{"formula": "AgF2", "sg": "Cmce", "case": "+1.5% biaxial strain in the (010) plane, other dimensions held", "xc": "r²SCAN", "calculated Eg [eV]": 0.00, "experimental value": "unstrained AgF2 (alpha-AgF2, Pbca): band gap 2.2 eV (ceramic, spectroscopic ellipsometry)"}
{"formula": "Pb2Sn3HgSe6", "sg": "Cm", "xc": "r2SCANh", "calculated Eg [eV]": 0.89}
{"formula": "SrP3", "sg": "C2/m", "xc": "r²SCAN", "u_rms(Sr) along a at 298 K [Å]": 0.105, "Sr rms displacement from equilibrium along b, ⟨u_b²⟩^(1/2), at 298 K [Å]": 0.112, "√⟨u_c²⟩ of Sr at 298 K [Å]": 0.105, "u_rms(P) along a at 298 K [Å]": 0.101, "P rms displacement from equilibrium along b, ⟨u_b²⟩^(1/2), at 298 K [Å]": 0.091, "√⟨u_c²⟩ of P at 298 K [Å]": 0.100}
{"formula": "PdTe2", "sg": "Pnnm", "xc": "anisotropic Eliashberg theory in r2SCAN", "anisotropic Migdal–Eliashberg critical temperature Tc calculated with r²SCAN [K]": 1.4, "experimental value": "PdTe2 (C6, P-3m1): superconducting temperature 1.69 K"}
{"formula": "ZrCd3", "sg": "Pm-3m", "xc": "LAK", "near-Fermi-level density of states (DOS, window half-width ≈ 0.2 eV) [states/eV per atom]": 0.806, "mean magnitude of the group velocity on the Fermi surface [10⁵ m/s]": 4.066}
{"formula": "Fe", "sg": "R-3m", "xc": "r²SCAN", "unscreened free-electron (Drude) plasma energy [eV]": 6.56, "minimum principal-axis bare plasma energy ħω_p,min [eV]": 6.33, "−ε1/ε2 at 633 nm": 0.18, "solar absorptance of an opaque sample [%]": 35, "VLT (10 nm film) [%]": 23, "bandwidth of hyperbolic dispersion [eV]": 0.00, "experimental value": "Fe (Im-3m): plasma energy 3.94 eV (from infrared Drude fit, optical)"}
{"formula": "C6HF3N4", "sg": "P2_12_12_1", "xc": "r2SCAN+rVV10 shifted to the HSE06 gap", "direct-transition absorption onset at α = 1 × 10⁴ cm⁻¹ [eV]": 4.45, "calculated optical absorption onset relative to Eg [eV]": 0.03, "direct-transition absorption onset at α = 10 × 10⁴ cm⁻¹ [eV]": 4.49, "α_direct at λ = 589 nm [per μm]": 0.00, "ideal PCE at 0.5 μm absorber thickness (direct transitions only) [%]": 0.0}
{"formula": "Co3CuNi4", "sg": "Cm", "xc": "EAM (force field)", "wavenumber of the lowest-lying optical phonon at the Brillouin zone centre (negative if imaginary) [cm-1]": 96.22}
{"formula": "CdCu2GeTeSe3", "sg": "Cm", "case": "on the lattice of MgCu2GeTeSe3", "xc": "r²SCAN", "wavenumber of the lowest-lying optical phonon at the Brillouin zone centre (negative if imaginary) [cm-1]": 43.99}
{"formula": "KTlO", "sg": "C2/m", "case": "+1.6% uniaxial strain along [100]", "xc": "GLLB-SC", "electron band mass [m_0]": 0.50}
{"formula": "PdGa3", "sg": "Cmcm", "xc": "r²SCAN", "density of electronic states at εF [per eV per atom]": 0.24}
{"formula": "NdAgPb", "sg": "P63mc", "case": "(10-10) surface, ending in AgPb over 2 Nd", "xc": "r²SCAN", "mean tensile surface stress (τ11 + τ22)/2 [N/m]": 0.9}
{"formula": "P2O2Te", "sg": "C2/c", "xc": "r2SCAN+rVV10", "volume per atom [Å³ per atom]": 19.9}
{"formula": "Pm-3m TbHg(110) on R-3c GaF3(01-12)", "xc": "r2SCAN+rVV10", "smallest cross-interface atomic separation [Å]": 2.10, "interface dipole [eV]": -3.63}
{"formula": "zinc blende BP", "case": "-2% uniaxial strain along [110]", "xc": "PBEsol", "volume per atom [Å³ per atom]": 11.4, "experimental value": "unstrained BP (F-43m): volume 11.68 Å³/atom (diffraction)"}
{"formula": "Sb in place of Si at the interface of NiSi2(111) on Si(111), type A", "case": "1.95×10¹⁴ per cm²", "xc": "r²SCAN", "remark": "a nearly equal site gives another shift; a lone dopant may differ; an idealized interface; this method failed its lab check", "n-type Schottky barrier ΦBn [eV]": 0.27, "Schottky barrier height to p-type material, φBp [eV]": 0.51}